Computed values

trigonal GaBNP (P3m1), +2.4% equibiaxial strain in (0001)
functional: DFT (PBEsol)
volume: 12.2 Å³/atom

hexagonal CsFeSiO4 (P63)
functional: r2SCAN+U+rVV10
volume: 16.9 Å³/atom

monoclinic KPt2P2 (C2/m)
functional: r2SCAN meta-GGA
volume: 22.0 Å³/atom

rhombohedral HfSnS3 (R-3)
functional: r2SCAN+rVV10
volume: 24.2 Å³/atom
experimental value: HfSnS3 (Pnma): volume = 23.42 Å³/atom (diffraction)

trigonal Hf2N2S (P-3m1)
functional: DFT (PBEsol)
volume: 13.9 Å³/atom

SnN3 (R-3m)
functional: RPBE
volume: 11.8 Å³/atom

cubic BaLi (Pm-3m)
functional: PET-OMAD-S (machine-learned potential)
volume: 40.5 Å³/atom

tetragonal SmPd2Ga2 (I4/mmm), +1% equibiaxial strain in (110)
functional: DFT-LDA
volume: 18.0 Å³/atom
experimental value: unstrained SmPd2Ga2 (I4/mmm): volume = 18.52 Å³/atom (298 K, diffraction)

tetragonal InAlSb2 (P-4m2), -2.25% equibiaxial strain in (001)
functional: DFT (PBEsol)
volume: 31.1 Å³/atom

zinc-blende AlP (F-43m), +0.8% biaxial strain in the (110) plane
functional: DFT (PBEsol)
volume: 20.7 Å³/atom

cubic Hf6Co16Si7 (Fm-3m)
functional: r2SCAN meta-GGA
volume: 12.4 Å³/atom

antifluorite Mg2Si, +3% uniaxial deformation along [001]
functional: PW91
volume: 21.9 Å³/atom
experimental value: unstrained Mg2Si (Fm-3m): volume = 21.22 Å³/atom (diffraction)

ScTaO4 (C2/m)
functional: r2SCAN meta-GGA
volume: 13.7 Å³/atom

TlFe2F7 (Pmc21)
functional: r2SCAN+U
volume: 14.3 Å³/atom

tetragonal MgCd(N3)4 (I-4)
functional: r2SCAN meta-GGA
volume: 48.3 Å³/atom

rhombohedral Ir2Se3 (R-3c)
functional: r2SCAN meta-GGA
volume: 19.1 Å³/atom

orthorhombic HoMnO3
functional: r2SCAN meta-GGA
volume: 11.1 Å³/atom
experimental value: HoMnO3 (P63cm): volume = 12.43 Å³/atom (diffraction)

orthorhombic ZnRhF7 (Imma)
functional: DFT (PBE)
volume: 17.2 Å³/atom

rutile GeO2, -1.5% equibiaxial strain in (001)
functional: PET-OMat-S+D3(BJ) (machine-learned potential)
volume: 9.4 Å³/atom
experimental value: unstrained GeO2 (P42/mnm): volume = 9.22 Å³/atom (diffraction)

trigonal In3AlN4 (P3m1)
functional: DFT (PBEsol)
volume: 14.2 Å³/atom

rhombohedral TlTiF6 (R-3)
functional: r2SCAN meta-GGA
volume: 15.2 Å³/atom

monoclinic Na3ScO3 (C2/m)
functional: r2SCAN meta-GGA
volume: 14.9 Å³/atom

tetragonal TaMoW2 (P4/mmm)
functional: DFT (PBEsol)
volume: 16.0 Å³/atom

cubic NH4NaI2 (F-43m)
functional: r2SCAN+rVV10
volume: 18.2 Å³/atom

trigonal RaZn2P2 (P-3m1)
functional: r2SCAN meta-GGA
volume: 23.0 Å³/atom

rhombohedral GaAlP2 (R3m)
functional: DFT (PBE)
volume: 20.9 Å³/atom

monoclinic Zr3Ge3N8 (C2), -1% equibiaxial strain in (100)
functional: r2SCAN meta-GGA
volume: 12.7 Å³/atom

tetragonal SrMoO4
functional: DFT-LDA
volume: 13.7 Å³/atom
experimental value: volume = 14.59 Å³/atom (diffraction)

orthorhombic NaFeF4 (Cmmm)
functional: r2SCAN+U
volume: 12.8 Å³/atom
experimental value: NaFeF4 (P21/c): volume = 12.99 Å³/atom (diffraction)

rock-salt MgS (Fm-3m)
functional: DFT (PBEsol)
volume: 17.4 Å³/atom
experimental value: volume = 17.61 Å³/atom (diffraction)

monoclinic K2TeBr6 (P21/c)
functional: HSEsol
volume: 33.9 Å³/atom
experimental value: volume = 33.61 Å³/atom (diffraction)

Rb2AgAuI6 (C2/m)
functional: r2SCAN+rVV10
volume: 39.6 Å³/atom